{"formula": "CdGaSbTe", "sg": "R3m", "case": "mobile electrons", "xc": "r2SCAN+SOC", "remark": "The undoped crystal's own electrons and holes change the coefficient by 10 μV/K or more up to 10¹⁸ per cm³ at 600 K and up to 10¹⁸ at 900 K, and the second set's often at heavier doping and lower temperature too. Those values hang on the gap, and on giving electrons and holes the same relaxation time. r2SCAN usually makes a gap too narrow. HSE06 gives these bands a gap of 0.41 eV", "Seebeck coefficient at 900 K (doping 1e+18 per cm³) [μV/K]": -122, "Seebeck coefficient at 900 K (doping 1e+19 per cm³) [μV/K]": -143}
{"formula": "Li2SrOsO6", "sg": "Fm-3m", "xc": "GGA-PBEsol", "lowest optical phonon at the zone centre (negative if imaginary) [cm⁻¹]": -209.4}
{"formula": "Mg4Pd3In8", "sg": "P-4m2", "xc": "r²SCAN", "volume [Å³ per atom]": 22}
{"formula": "N2O", "sg": "Pnma", "case": "at 6 GPa", "xc": "r2SCAN+D3(BJ)", "volume [Å³ per atom]": 11}
{"formula": "Mg2CdBN3", "sg": "P63/mmc", "xc": "rSCAN", "volume [Å³ per atom]": 14}
{"formula": "C8H12N2O6", "sg": "P21/c", "xc": "r2SCAN+SOC", "valence spin splitting [meV]": 0.00, "valence spin splitting coefficient α [eV Å]": 0.00, "conduction spin splitting [meV]": 0.00, "conduction spin splitting coefficient α [eV Å]": 0.00}
{"formula": "hexagonal WC (10-10)/tetragonal AgGaSe2 (110) contact", "xc": "r2SCAN+rVV10 with HSE06 band edges", "remark": "this method failed a lab check: a barrier's change between two metals on one substrate", "electron barrier [eV]": 0.03, "hole barrier [eV]": 1.36}
{"formula": "Mg2NbN3", "sg": "C2/c", "case": "Mg_Nb", "xc": "r2SCAN with HSE06 band edges", "transition level above valence band (-2/-3) [eV]": 0.99, "transition level below conduction band (-2/-3) [eV]": 1.31}
{"formula": "Cs2NaYSb2", "sg": "Ibam", "case": "at 300 K", "xc": "r2SCAN+rVV10", "median speed (heat carriers along the worst direction) [km/s]": 0.85, "median lifetime (heat carriers along the worst direction) [ps]": 15}
{"formula": "Cr3O8", "sg": "Pnnm", "xc": "r2SCAN+U", "magnetisation [T]": 0.15}
{"formula": "Cu10ZnAl6", "sg": "P-31m", "xc": "r²SCAN", "colour CIELAB (L*)": 81, "colour CIELAB (a*)": -1, "colour CIELAB (b*)": -2, "colour CIELAB (C*)": 3}
{"formula": "Pb2CdSe2Te(11-20) slab", "sg": "P-3m1", "case": "8.6 Å film", "xc": "HSE", "calculated smallest direct gap [eV]": 2.127}
{"formula": "MgAu6Ge", "sg": "I4/mmm", "xc": "r²SCAN", "volume [Å³ per atom]": 18}
{"formula": "IrPtAg", "sg": "P4/nmm", "xc": "r²SCAN", "states at Fermi level with spin-orbit coupling [per eV per atom]": 0.58}
{"formula": "CsGaBr3", "sg": "P21/c", "xc": "r2SCAN+rVV10 shifted to the HSE06 gap", "refractive index at long wavelengths": 1.81, "electronic permittivity": 3.26, "refractive index at 589 nm": 1.85, "birefringence at long wavelengths": 0.028, "birefringence at 589 nm": 0.023, "Abbe number": 24}
{"formula": "Ni5Ge2", "sg": "C2/c", "xc": "r²SCAN", "nearest neighbours (Ni–Ge) [Å]": 2.34}
{"formula": "Pt4AlGe3", "sg": "Pm", "xc": "r²SCAN", "bulk modulus [GPa]": 165}
{"formula": "Th3P4-type La3S4", "xc": "r²SCAN", "volume [Å³ per atom]": 24, "lab value": "volume = 23.76 Å³/atom (diffraction)"}
{"formula": "SrCaPd2", "sg": "P4/mmm", "xc": "r²SCAN", "interband ε2 (3 eV)": 5.5, "interband ε2 (5 eV)": 3.7}
{"formula": "CsLiNpCl6", "sg": "P-31c", "xc": "r2SCAN+U", "energy above hull [meV/atom]": 11, "density [g/cm³]": 3.15}
{"formula": "TiCo4Al3", "sg": "I4/mmm", "case": "at 12 GPa", "xc": "MGGAC", "density of states within about 0.2 eV of the Fermi level [states/eV per atom]": 0.461, "spin polarisation near the Fermi level [%]": 72.06, "largest spin moment on one atom [μB]": 0.517}
{"formula": "LaCuIn4", "sg": "Cmcm", "xc": "r²SCAN", "interband ε2 (3 eV)": 14, "interband ε2 (5 eV)": 5.9}
{"formula": "CaNb(BO3)2", "sg": "R-3", "xc": "HSE", "sizes of the largest moments within atomic spheres (Nb) [μB]": 0.50}
{"formula": "HgIn2Se4", "sg": "I-4", "xc": "revTPSS", "lattice constant a [Å]": 5.931, "lattice constant c [Å]": 11.615, "lab value": "a = 5.764, c = 11.8 Å (defect chalcopyrite, 298 K)"}
{"formula": "m-ZrO2", "case": "La_Zr–Al_Zr center", "xc": "HSE", "remark": "the host may rearrange around Al_Zr–La_Zr(0)", "transition level above valence band (0/-2) [eV]": 1.66, "transition level below conduction band (0/-2) [eV]": 3.55}
{"formula": "SiO2 (100) (P41212)/cubic CdS (110) junction", "xc": "r2SCAN+rVV10", "shortest distance across [Å]": 2.13}
{"formula": "ε-Ag2V4O11", "case": "Cl_O, site 4i at 0.18 0 0.02, in equilibrium with the phases into which the crystal would decompose", "xc": "r2SCAN with HSE06 band edges", "remark": "further charges may be stable", "formation energy with Fermi level at valence band top (charge 0) [eV]": 1.71}
{"formula": "Ti3Nb3Sb2", "sg": "R32", "xc": "r²SCAN", "nearest neighbours (Ti–Nb) [Å]": 2.62, "nearest neighbours (Ti–Sb) [Å]": 2.91}
{"formula": "MoCr7", "sg": "R-3m", "xc": "r²SCAN", "plasma frequency [eV]": 2.02, "rms Fermi velocity [×10⁵ m/s]": 3.70, "resistivity times mean free path [×10⁻¹⁶ Ω m²]": 49.0, "lowest plasma frequency [eV]": 1.99, "highest plasma frequency [eV]": 2.04, "resistivity times mean free path along best axis [×10⁻¹⁶ Ω m²]": 48.7}
{"formula": "CsCaScF6", "sg": "Imma", "xc": "r²SCAN", "volume [Å³ per atom]": 19}
{"formula": "Nb4CrN5", "sg": "I4/m", "case": "(001) surface, 8.6 Å film", "xc": "r2SCAN+rVV10", "density of states within about 0.2 eV of the Fermi level [states/eV per atom]": 0.326, "spin polarisation near the Fermi level [%]": 3.89, "largest spin moment on one atom [μB]": 3.172}
{"formula": "C14H20O5", "sg": "P21", "xc": "r2SCAN+rVV10 shifted to the HSE06 gap", "onset of direct absorption at 1 per μm [eV]": 5.44, "calculated onset above band gap [eV]": 0.01, "onset of direct absorption at 10 per μm [eV]": 5.66, "direct absorption at 589 nm [per μm]": 0.00, "efficiency of an ideal solar cell 0.5 μm thick by direct absorption [%]": 0.0}